Calculated properties

## cubic CdF₂
r2SCAN+D4 results
cell volume per atom: 13.1 Å3/atom
measured: volume = 13.03 Å³/atom (diffraction)

## TiNbCo₁₀ (C2/m)
DFT (PBEsol) results
cell volume per atom: 11.1 Å3/atom

## VPd₂Zn (Cmmm)
DFT (r2SCAN) results
cell volume per atom: 13.9 Å3/atom

## Ba3GeO (Pm-3m)
DFT (r2SCAN) results
cell volume per atom: 31.0 Å3/atom

## Co₂N (Cmmm)
DFT (r2SCAN) results
cell volume per atom: 9.3 Å3/atom
measured: Co2N (Pnnm): volume = 9.52 Å³/atom (diffraction)

## Cs₂YPuSe₄ (P2/m)
r2SCAN+rVV10 results
cell volume per atom: 32.8 Å3/atom

## Zr6CrBi2 (P-62m)
DFT (r2SCAN) results
cell volume per atom: 22.8 Å3/atom

## In₇N₂P₄As (R3m)
DFT (r2SCAN) results
cell volume per atom: 23.0 Å3/atom

## UIn (P4/mmm)
hybrid DFT (HSE06) results
remark: doubtful: it relaxed to a cell whose proportions differ from the given one's by over 8%
cell volume per atom: 24.4 Å3/atom

## Hf₂SiO (P6₃/mmc)
MS2 results
cell volume per atom: 14.2 Å3/atom

## ScPt₄ZnGa₂ (P4/mmm)
DFT (r2SCAN) results
cell volume per atom: 15.3 Å3/atom

## K3Ca(BO3)2 (C2/m)
DFT (r2SCAN) results
cell volume per atom: 14.8 Å3/atom

## Ba₂RuInO₆ (Fm3̄m), ε_biax = +1% in the (111) plane
SevenNet-0 (machine-learned potential) results
remark: not the ground state
cell volume per atom: 14.6 Å3/atom
measured: unstrained Ba2RuInO6 (P-3m1): volume = 14.34 Å³/atom (diffraction)

## Mg₂Rh₄InGe (P4/mmm)
DFT (r2SCAN) results
cell volume per atom: 14.7 Å3/atom

## Cs₂EuNb₆Br₁₈ (R3̄)
r2SCAN+rVV10 results
cell volume per atom: 28.7 Å3/atom

## VSnS₃Se (P3m1)
rVV10 results
cell volume per atom: 21.2 Å3/atom

## AgTl₂GaF₆ (P3̄m1)
DFT-LDA results
cell volume per atom: 16.8 Å3/atom

## Sb2Se3 (R-3m)
HSE06+D3 results
cell volume per atom: 25.4 Å3/atom
measured: Sb2Se3 (Pnma): volume = 27.09 Å³/atom (diffraction)

## Y₂Ni₅Zn₁₂ (R3̄m)
DFT (r2SCAN) results
cell volume per atom: 14.4 Å3/atom

## Sr₂V₀.₂₅Cr₀.₇₅O₄ (I4/mmm), disordered solid solution
r2SCAN+U results
cell volume per atom: 13.1 Å3/atom

## C₁₁H₁₂Br₂N₂Pd (P1̄)
r2SCAN+rVV10 results
cell volume per atom: 11.1 Å3/atom

## ZrSnO₄ (I4₁md)
DFT (PBEsol) results
cell volume per atom: 12.5 Å3/atom

## Ga₂NP (R3m), ε_biax = -3% in the (0001) plane
hybrid DFT (HSE06) results
cell volume per atom: 14.9 Å3/atom

## Sr₁₄Nb₆O₂₉ (P1)
DFT (r2SCAN) results
cell volume per atom: 15.7 Å3/atom